First-principles data

LDA gives the (11-20) facet of trigonal Co$_{2}$BiO$_{6}$ (space group P-31m, trigonal) (4.9 Å film) an electron work function of 6.37 eV. HSEsol predicts that monoclinic K$_{3}$Ag$_{2}$AuAs$_{2}$ (space group C2/m, monoclinic) (+2.4% biaxial strain in the (001) plane) has a calculated electronic band gap of 1.65 eV. r²SCAN gives Ca2AgGa7 (space group P-4m2) a total magnetic moment per atom of 0.00 μ_B/atom. r²SCAN gives hexagonal SrCu$_{2}$Ag$_{3}$ (space group P6/mmm, hexagonal) a magnitude of e²qQ/h at the Cu site of 19.0 MHz, a highest Cu NQR frequency of 9.51 MHz, an EFG tensor eigenvalue V$_{zz}$ for Ag of 9.19 ×10²¹ V/m² and a (V$_{xx}$ − V$_{yy}$)/V$_{zz}$ at the Ag site of 0.89. r²SCAN gives hexagonal Ta$_{4}$GaC$_{2}$P (space group P-6m2, hexagonal) an interband contribution to ε$_{2}$ at 0.5 eV of 57, an interband contribution to ε$_{2}$ at 0.75 eV of 50, an interband contribution to ε$_{2}$ at 1 eV of 30, an interband contribution to ε$_{2}$ at 1.25 eV of 23, an interband contribution to ε$_{2}$ at 1.5 eV of 25 and an interband contribution to ε$_{2}$ at 2 eV of 18. r²SCAN predicts that tetragonal Y$_{2}$Pt$_{4}$Ge$_{3}$Sb (space group P-4m2, tetragonal) has a partial DOS of Y 4d states at E$_{F}$ per eV and Y atom of 0.59, a partial DOS of Pt 5d states at E$_{F}$ per eV and Pt atom of 0.53, a partial DOS of Ge 4s states at E$_{F}$ per eV and Ge atom of 0.052, a partial DOS of Ge 4p states at E$_{F}$ per eV and Ge atom of 0.42, a partial DOS of Sb 5s states at E$_{F}$ per eV and Sb atom of 0.051 and a partial DOS of Sb 5p states at E$_{F}$ per eV and Sb atom of 0.30. r2SCAN+rVV10 predicts that CaSb2 (space group Cmcm) has an EFG tensor eigenvalue V$_{zz}$ for Ca of 0.64 ×10²¹ V/m², a (V$_{xx}$ − V$_{yy}$)/V$_{zz}$ at the Ca site of 0.90, a magnitude of e²qQ/h at the Ca site of 0.635 MHz and a highest Ca NQR frequency of 0.124 MHz. r2SCAN+rVV10 gives iridium(111) [Fm-3m] on praseodymium hexaboride (111) [Pm-3m] a W$_{sep}$ of 3.59 J m⁻², a shortest nearest-neighbour distance across the interface of 2.12 angstrom and a Φ(film) − Φ(substrate) of 1.48 eV. r2SCAN+rVV10 predicts that rhombohedral CaLaAsSe (space group R3m, rhombohedral) has a specific heat capacity at constant volume c$_{V}$ (T = 298 K) of 0.288 J g⁻¹ K⁻¹. r²SCAN gives hexagonal Sc$_{2}$AsTe (space group P6$_{3}$/mmc, hexagonal) an energy below which phonons contribute half of the electrical resistivity at 77 K of 17 meV. WC predicts that orthorhombic TaAg (space group Cmme, orthorhombic) has an electronic density of states near the Fermi level (within about 0.2 eV) of 0.714 states/eV per atom and an average v$_{F}$ of 4.509 10⁵ m/s. r2SCAN+rVV10 gives CsRb2AuO2 (space group Pnma) a ΔE$_{hull}$ of 0.0 meV per atom, a cohesive energy of the solid of 3.16 eV per atom, a mass per unit volume of 5.83 g/cm3 and a ΔE$_{f}$ with SOC of -1.164 eV per atom. r²SCAN predicts that rhombohedral Cs$_{4}$La$_{3}$YO$_{8}$ (space group R-3m, rhombohedral) has a ΔE$_{hull}$ of 14 meV per atom, a cohesive energy of the solid of 5.39 eV per atom and a mass per unit volume of 5.89 g/cm3. r²SCAN predicts that hexagonal TmMn$_{6}$Ge$_{6}$ (space group P6/mmm, hexagonal) has a number of electrons in occupied 5d states per Tm atom of 2.5, a barycentre of the filled part of the Tm 5d band referenced to the Fermi energy of -3.22 eV, a number of electrons in occupied 3d states per Mn atom of 5.9, a barycentre of the filled part of the Mn 3d band referenced to the Fermi energy of -2.08 eV, a number of electrons in occupied 4s states per Ge atom of 1.4 and a barycentre of the filled part of the Ge 4s band referenced to the Fermi energy of -8.99 eV. r2SCAN+U predicts that rhombohedral ZnNi$_{2}$WO$_{6}$ (space group R3, rhombohedral) has a V/N of 10.6 Å³ per atom. r2SCAN with HSE06 band edges gives interstitial Ag in KAgO (space group I4/mmm) a zero-phonon transition energy for electron capture by the q = +1 defect of 1.91 eV, a lattice reorganization energy λ (e⁻ capture, initial q = +1) of 0.29 eV, a ⟨ħω⟩ (e⁻ capture, initial q = +1) of 29 meV, a Huang–Rhys factor S (lower bound, electron capture, q = +1) of 10.1, a classical NMP barrier (e⁻ capture, initial charge state +1) of 2.26 eV and a free-to-bound emission peak (radiative electron capture, initial q = +1) of 1.62 eV. r2SCAN+rVV10 predicts that monoclinic CsRb$_{2}$Tl$_{3}$Cl$_{6}$ (space group C2/m, monoclinic) has a magnitude of e²qQ/h at the Rb site of 4.10 MHz and a highest Rb NQR frequency of 2.06 MHz. r²SCAN predicts that tetragonal MgPt$_{6}$Sn (space group P4/mmm, tetragonal) has a C11 of 294 GPa, a C12 of 176 GPa, a C13 of 176 GPa, a C33 of 289 GPa, a C44 of 90.7 GPa and a C66 of 95.8 GPa. r2SCAN shifted to the HSE06 gap predicts that rhombohedral Ho$_{3}$Tm$_{5}$N$_{8}$ (space group R-3m, rhombohedral) has a n$_{∞}$ of 2.98, an electronic part of the relative permittivity (ε$_{el}$) of 8.85, an optical constant n at 589 nm of 3.00, an optical anisotropy Δn in the long-wavelength limit of 0.001, a Δn at 589 nm of 0.002 and a direct optical absorption onset E$_{onset}$ at 1 μm⁻¹ of 1.36 eV. r2SCAN+U predicts that Ni(BF4)F (space group C2/c) has an EFG tensor eigenvalue V$_{zz}$ for Ni of -10.7 ×10²¹ V/m², a (V$_{xx}$ − V$_{yy}$)/V$_{zz}$ at the Ni site of 0.13, a magnitude of e²qQ/h at the Ni site of 41.9 MHz, a highest Ni NQR frequency of 21.0 MHz, an EFG tensor eigenvalue V$_{zz}$ for B of -0.105 ×10²¹ V/m² and a (V$_{xx}$ − V$_{yy}$)/V$_{zz}$ at the B site of 0.98. r2SCAN+D4 predicts that orthorhombic RuGa$_{2}$ (space group Fddd, orthorhombic) has an enthalpy of formation of -0.47 eV per atom. Experiment gives it a formation enthalpy of -123 kJ/mol (by direct synthesis calorimetry). r2SCAN + spin-orbit coupling predicts that MgCrPd14 (space group P4/mmm) has a spin magnetisation of 0.11 T. r²SCAN predicts that monoclinic Y$_{2}$Si$_{4}$CN$_{6}$ (space group P2$_{1}$/c, monoclinic) has a number of electrons in occupied 2p states per N atom of 4.4 and a centre of gravity of the occupied N 2p states with respect to the top of the valence band of -2.69 eV. r²SCAN gives orthorhombic La$_{2}$Rh$_{2}$CuGe$_{3}$ (space group Amm2, orthorhombic) (remark: metallic, and in good metals electrons carry most of the heat) a Pugh's ductility index (B/G) of 1.78, a speed of sound (longitudinal) of 4.91 km s⁻¹, a v$_{t}$ of 2.78 km s⁻¹, a mean acoustic wave velocity of 3.09 km s⁻¹, a θ$_{Debye}$ of 340 K and a minimum lattice thermal conductivity of 0.80 W m-1 K-1.